Computed values

compound  symmetry  system  functional  remark  calculated E_g [eV]  expt.
orthorhombic SrAg₂GeS₄  I222  -  HSE06  -  1.42  SrAg2GeS4 (tetragonal Ag2BaGeS4 type, I-42m): band gap 1.73 eV (powder, diffuse reflectance)
triclinic Ba₂MoO₅  P1  -  G0W0 with spin-orbit coupling  -  5.09  -
Ca4Nb2O9  P21/c  -  r²SCAN  -  3.90  -
LaIBr2  Cmc21  +1% uniaxial strain along [100]  HSE06+D3(BJ)  -  3.45  -
orthorhombic Pd₂Pt₇GaSb₂  Cmmm  -  r²SCAN  -  0.00  -
monoclinic C₁₆H₆N₄O₄  P2₁  at a pressure of 3 GPa  HSE06+D3(BJ)  doubtful: the cell isn't fully relaxed  1.85  -
rhombohedral Sr₂Pb₇O₁₆  R-3  -  r²SCAN  -  0.16  -
orthorhombic CoB (cobalt monoboride)  Pnma  -  HSE06  -  0.11  band gap 0 eV (a metal, no gap)
RbCu2TcBr8  C2/m  -  r²SCAN+rVV10  -  0.00  -
triclinic Sb₂SnSe₅  P1  (001) plane strained biaxially by -0.8%  HISS  -  2.40  -
(10-10) hexagonal Hf₃Co₂Au₃ surface  P-62m  film 6.0 angstroms in thickness  HSE12s  -  0.00  -
Mg3IrZn2  P2/m  -  r²SCAN  -  0.00  -
(101) tetragonal Fe₅Ir surface  P4/mmm  film 10.7 angstroms in thickness  HISS  -  0.00  -
orthorhombic ordered Ga₀.₇₅Al₀.₂₅P₀.₂₅As₀.₇₅  Pmm2  keeping the Ga₃AlPSb₃ lattice  HSE12s+SOC  -  0.48  -
tetragonal CuAlTe₂ (copper aluminium ditelluride)  I-42d  -  HSE06  -  2.27  band gap 2.06 eV
rhombohedral Mn₃Pt₂Fe₃  R-3m  at a pressure of 3 GPa  HSE06  not the ground state  0.00  -
cubic dicalcium stannide  -  -  HSE06  -  1.05  Ca2Sn (Pnma): band gap 0.9 eV (298 K)
orthorhombic Y₂ZnAl₃  Fmmm  -  r²SCAN  -  0.00  -
CuAu-type InCuS₂  -  -  LDA  -  0.00  InCuS2 (I-42d): band gap 1.56 eV (powder, optical transmission)
(11-20) rhombohedral MgLu₂TiO₆ surface  R-3  film 5.4 angstroms in thickness  HSE06  -  5.01  -
triclinic Bi₁₇In₆AlO₃₆  P1  -  DD-r²SCANH with spin-orbit coupling  -  3.40  -
LiNbO3-type zinc tin trioxide  -  +0.75% uniaxial strain parallel to [0001]  DD-r²SCANH  -  4.09  unstrained ZnSnO3 (R3c): band gap 3.4 eV
full-Heusler TaFe₂Al  -  (110) plane strained biaxially by +1.6%  mBEEF  -  0.78  -
tetragonal AgPS  I-4  -  HSE06  -  2.18  -
triclinic C₁₁H₁₄N₂O₄  P-1  -  r²SCAN+rVV10  -  1.98  -
rhombohedral B₇P₃As₂Sb₂  R3m  -  TASK  -  0.34  -
K2YBiTe4  P2/m  -  HSE06  -  2.22  -
monoclinic AgZn₂GaS₂Se₂  Cm  -  HSE06  -  1.43  -
K3BP2  C2/c  -  HSE06  -  2.43  -
InAsO4  I41/a  -  HSE06  -  3.42  -
BaMo6Te8  R-3  -  HSE06  -  0.00  -
Sr3CaCu  P21/m  -  r²SCAN  -  0.00  -